Simulation summary

According to r2SCAN+rVV10, AsCsSe4Sr (space group #4) has a volume of 33 Å3/atom.

According to DFT-PBEsol, Cu3Au-type MnPt3 (+1.6% biaxial strain parallel to (110)) has a volume of 15 Å3/atom. Experimentally, unstrained MnPt3 (Pm-3m) has a volume of 14.83 Å³/atom (diffraction).

At the DFT-PBEsol level, Cu3Ni (space group #139) shows a volume of 11 Å3/atom.

At the DFT (r2SCAN) level, BiLi4O6Rh (space group #5) shows a volume of 10 Å3/atom.

At the hybrid DFT (HSE06) level, Al5Cu4Rh (space group #12) (+4.5% biaxial strain parallel to (010)) shows a volume of 15 Å3/atom.

According to DFT (r2SCAN), Mg11O24PdZr6 (space group #8) has a volume of 13 Å3/atom.

According to DFT (r2SCAN), CSi2 (space group #119) has a volume of 13 Å3/atom.

At the HISS level, NiY2Zn (space group #38) shows a volume of 22 Å3/atom.

According to r2SCAN+rVV10, Hg3Tl4S2 (space group C2/m) has a volume of 28 Å3/atom.

According to B3LYP, Pd3Si (space group Pnma) has a volume of 15 Å3/atom.

According to DFT (r2SCAN), Ag2Ga2Sn (space group #127) has a volume of 20 Å3/atom.

According to MACE-MPA-0+D3(BJ) (machine-learned potential), PtS3Se3Sn2 (space group #156) (-0.8% biaxial strain parallel to (0001)) has a volume of 22 Å3/atom.

At the DFT-PBEsol level, Ir3PtSc4 (space group #139) shows a volume of 16 Å3/atom.

According to DFT (r2SCAN), Ga3SnSr2Zn4 (space group #115) has a volume of 21 Å3/atom.

According to DFT-PBEsol, AsC2Hf4Sn (space group #187) has a volume of 16 Å3/atom.

According to DFT-PBEsol, Bi2CdSi (space group #122) has a volume of 33 Å3/atom.